Calculated properties

[r2SCAN with spin–orbit coupling] tetragonal Ag5 O4 P1 Te1 in P4/nmm, p-type carriers (remark: The undoped crystal's own electrons and holes change the coefficient by 10 μV/K or more up to 10¹⁹ per cm³ at 900 K, and the second set's often at heavier doping and lower temperature too. Those values hang on the gap, and on giving electrons and holes the same relaxation time. r2SCAN usually makes a gap too narrow. HSE06 gives these bands a gap of 1.37 eV): highest power factor over relaxation time (with a coefficient of at least 100 microvolt per K, 300 K) = 17 ×10¹⁰ W/(m K² s)
[r2SCAN and r2SCAN+rVV10] hexagonal Al1 Se1 in P6̄m2: largest Pockels coefficient = 1.18 pm/V, largest n3r = 19.2 pm/V, largest n3r over the permittivity along the field = 2.17 pm/V
[r2SCAN with HSE06 band edges] monoclinic O9 Te2 V2 in P2₁/c, O monovacancy, 4e site (0.19, 0.64, 0.95) (remark: further charges may be stable): emission width at 300 K (hole capture at charge +1) = 0.63 eV
[r2SCAN+rVV10] trigonal Te(101̄0) deposited on tetragonal HfO₂(001): work of separation = 0.31 J/m², shortest distance across = 3.00 Å
[r2SCAN shifted to the HSE06 gap] monoclinic Cs1 Nb1 O8 P2 in P2₁/c: refractive index at long wavelengths = 1.65, electronic permittivity = 2.73, refractive index at 589 nm = 1.67, birefringence at long wavelengths = 0.044, birefringence at 589 nm = 0.047, Abbe number = 42
[r2SCAN+rVV10 with HSE06 band edges] triclinic P6 Rb4 Se18 Th2 in P1̄, As on the Se site, 2i site, fractional coordinates 0.11, 0.27, 0.83, growth regime where this defect forms most readily: formation energy with Fermi level in mid gap = 1.09 eV
[HSE06+D3(BJ)] 1T-NbTe₂ in P3̄m1, -0.5% uniaxial strain parallel to [11̄00]: calculated band gap = 0.00 eV [measured: unstrained NbTe2 (C2/m): band gap = 0 eV (a metal, no gap)]
[GGA-PBEsol] tetragonal Cd3 S2 Se1 in P4̄m2: lowest optical phonon at the zone centre (negative if imaginary) = 33.32 cm⁻¹, mean lattice thermal conductivity at 300 K = 7.534 W/(m K), lattice thermal conductivity across the c axis at 300 K = 7.906 W/(m K), lattice thermal conductivity along the c axis at 300 K = 6.790 W/(m K), mean lattice thermal conductivity at 300 K with a single isotope of each element = 7.719 W/(m K)
[HSEsol] CdAlSiN3 in P21, -3% biaxial strain in the (100) plane: lowest optical phonon at the zone centre (negative if imaginary) = 121.3 cm⁻¹
[r²SCAN] hexagonal Al1 Gd3 Ni8 in P6₃/mmc: states at the Fermi level per eV per atom of its element (Gd 5d) = 0.39, states at the Fermi level per eV per atom of its element (Gd 4f) = 0.020, states at the Fermi level per eV per atom of its element (Ni 3d) = 0.84, states at the Fermi level per eV per atom of its element (Al 3p) = 0.33
[PET-OMAD-S (machine-learned potential)] monoclinic Hf1 Mo2 Ta6 in C2/m: shear modulus (Hill average) = 52.52 GPa, Young's modulus (Hill average) = 143.3 GPa, Poisson's ratio (Hill average) = 0.364, longitudinal speed of sound in a polycrystal = 3.997 km/s, transverse speed of sound in a polycrystal = 1.846 km/s, elastic Debye temperature = 238.8 K
[r2SCAN+U] orthorhombic F6 K1 Sr1 Ti1 in Imma: volume = 16.5 Å³ per atom
[r²SCAN] orthorhombic La1 Rh1 Sn2 in Cmcm: mean Bader charge (La) = 1.44 e, mean Bader charge (Rh) = -1.10 e, mean Bader charge (Sn) = -0.17 e
[r²SCAN] PtGe contact on Ga₂AsSb(001): interface energy = 0.443 J/m²
[r²SCAN] orthorhombic Ag5 Bi1 Y6 in Immm: elastic constant (C11) = 108 GPa, elastic constant (C12) = 58.8 GPa, elastic constant (C13) = 47.3 GPa, elastic constant (C22) = 97.5 GPa, elastic constant (C23) = 51.7 GPa, elastic constant (C33) = 99.4 GPa
[r2SCAN+rVV10] monoclinic As3 In1 Rb6 in P2₁/m: energy above hull = 0.0 meV/atom, cohesive energy = 2.24 eV/atom, density = 3.99 g/cm³
[HISS] orthorhombic In1 Sc1 Zr4 in Cmmm: calculated band gap = 0.00 eV
[MACE-MPA-0 (machine-learned potential)] Ga4BP5 in I-4m2: shear modulus (Hill average) = 42.99 GPa, Young's modulus (Hill average) = 110.7 GPa, elastic constant C11 = 142.5 GPa, elastic constant C12 = 40.07 GPa, elastic constant C13 = 69.46 GPa, elastic constant C33 = 139.2 GPa
[PET-OMAD-S+D3(BJ) (machine-learned potential)] orthorhombic O in Cmcm: volume = 12.6 Å³ per atom
[GGA-PBEsol] triclinic F1 Lu1 O3 Se1 in P1̄, (001) biaxial strain, ε = -1%: mean electron mass = 1.88 electron masses
[r2SCAN+rVV10] orthorhombic Rh2 Sb3 Sr3 in Cmcm: calculated band gap with spin-orbit coupling = 0.00 eV
[r²SCAN] triclinic Co4 Ir1 Ni7 in P1̄: net moment = 1.10 μB per atom
[HSE] CeB4O6(OH)2Cl in Cc: calculated band gap = 4.78 eV
[r2SCAN with HSE06 band edges] Bi3InMo2O12 in C2/c: p type limit above valence band = 1.41 eV
[r2SCAN+rVV10 with HSE06 band edges] cubic TiC(100) on top of orthorhombic GeS(100) (remark: this method failed a lab check: a barrier's change between two metals on one substrate): electron barrier = 1.15 eV, hole barrier = 0.541 eV
[r²SCAN] Cr3Ge on 3C-SiC(001): interface energy = 2.49 J/m²
[r²SCAN] beta-RbSiH₃: bulk over shear modulus = 1.59, longitudinal sound speed = 3.21 km/s, transverse sound speed = 1.87 km/s, mean sound speed = 2.08 km/s, Debye temperature = 235 K, minimum lattice thermal conductivity = 0.56 W/(m K)
[r2SCAN+rVV10] SiSe in Cmcm: net moment = 0.00 μB per atom
[r²SCAN] Nb5Ni4P4 in I4/m: interband ε2 (3 eV) = 18, interband ε2 (5 eV) = 11
[r2SCAN+rVV10] melt-quenched amorphous 57.8SnO₂-11.1In₂O₃-20WO₃-11.1ZnO (mol%) (remark: a learned potential made the glass): harmonic heat capacity (500 K) = 0.423 J/(g K), harmonic heat capacity (600 K) = 0.438 J/(g K)
[r2SCAN+rVV10 with HSE06 band edges] monoclinic S4 Si1 Tl4 in Cc, As on the S site, lattice site 4a (0.47 0.06 0.62), growth environment most favourable for its incorporation: formation energy with Fermi level at valence band top (charge -1) = 1.70 eV, formation energy with Fermi level at valence band top (charge -2) = 4.30 eV
[r²SCAN] HfFeGe in Pnma: nearest neighbours (Fe–Ge) = 2.47 Å, nearest neighbours (Hf–Ge) = 2.71 Å